DFT results

At the SCAN level, tetragonal ZrAgAl2 (P4/mmm) (at the lattice parameters of ZrCuAl2) shows a calculated band gap of 0.00 eV. According to HSE06, orthorhombic Fr2PtSb (Amm2) has a calculated band gap of 0.00 eV. At the HSE06 level, monoclinic AgSnSi2Te6 (C2/c) shows a calculated band gap of 0.00 eV. According to HSE06, cubic Pb3SnO (Pm-3m) has a calculated band gap of 0.00 eV. According to HSE06, KPaSb2 (R-3m) has a calculated band gap of 1.39 eV. According to rMS-RPBEl, orthorhombic ScTiNi4Al2 (Amm2) has a calculated band gap of 0.00 eV. According to HSE06, monoclinic KTlSb2O4 (C2) has a calculated band gap of 2.71 eV. At the HSE06 level, BaGe(SO4)2 (R-3m) shows a calculated band gap of 5.22 eV. As measured, Mg0.5Zn0.5O (alloy) has a band gap of 4.5 eV (film). According to HSE06, MgZnO2 (R3m) (-1.5% biaxial strain in the (0001) plane) has a calculated band gap of 3.20 eV. At the r2SCAN+rVV10 level, Na2MnTe3 (C2/m) shows a calculated band gap of 0.00 eV. At the LDA level, Nb4CN3 (Amm2) shows a calculated band gap of 0.00 eV. In the lab, VO2 (monoclinic) shows a band gap of 0.6 eV (semiconducting phase, approximate value). At the HSE06 level, orthorhombic vanadium(IV) oxide (Pca21) shows a calculated band gap of 2.06 eV. At the HSE06 level, a randomly mixed alloy of Ge0.057Cd0.943Te (F-43m) shows a calculated band gap of 1.11 eV. At the GW (G0W0 from r2SCAN) level, hexagonal BaSr2In6O12 (P-6) shows a calculated band gap of 3.80 eV. According to HSE06, Sr2CuUO6 (C2/m) has a calculated band gap of 3.25 eV. At the HSE06 level, orthorhombic CsCoInF6 (Imma) shows a calculated band gap of 3.72 eV. According to HSE06, SrCa3S4 (P4/mmm) (-1.5% uniaxial strain along [110]) has a calculated band gap of 3.38 eV. According to rVV10, ZrTiSnS6 (P3m1) has a calculated band gap of 0.40 eV. According to AM05, hexagonal LiBeN (P63/mmc) has a calculated band gap of 3.28 eV. At the TPSSh level, triclinic CuMg2As2O8 (P-1) shows a calculated band gap of 2.71 eV. In experiments on SnO2 (Pbcn), the band gap is 3.74 eV (film, optical transmission). At the PBEsol level, α-PbO2-type SnO2 (Pbcn) shows a calculated band gap of 1.21 eV. According to HSE06, C8H6BrN3O2 (P-1) has a calculated band gap of 3.75 eV. At the HSE06 level, tetragonal BeGa2SnAs4 (I-4) shows a calculated band gap of 1.28 eV. At the HSE06 level, tetragonal Cu4S3O (I-42m) shows a calculated band gap of 0.00 eV. According to r2SCAN, hexagonal Ti4InSbN2 (P-6m2) has a calculated band gap of 0.00 eV. According to GW (G0W0 from r2SCAN), y-YPS has a calculated band gap of 8.16 eV. At the HSE06 level, orthorhombic monocalcium gallate (Pbcm) shows a calculated band gap of 4.27 eV. According to DD-RSH-CAM, trigonal MgHg2Zn3Te6 (P3m1) (-1.2% uniaxial deformation along [0001]) has a calculated band gap of 1.41 eV. At the DD-r2SCANH level, monoclinic Al3VO7 (C2) shows a calculated band gap of 5.86 eV. At the revM06 level, monoclinic Bi3SbS3 (P21/m) ((100) in-plane biaxial strain of -1%) shows a calculated band gap of 2.42 eV. At the r2SCAN+rVV10 level, Y6Sb5Te (C2/m) shows a calculated band gap of 0.00 eV. At the HSE06 level, KNa2TiF6 (P1) shows a calculated band gap of 3.40 eV.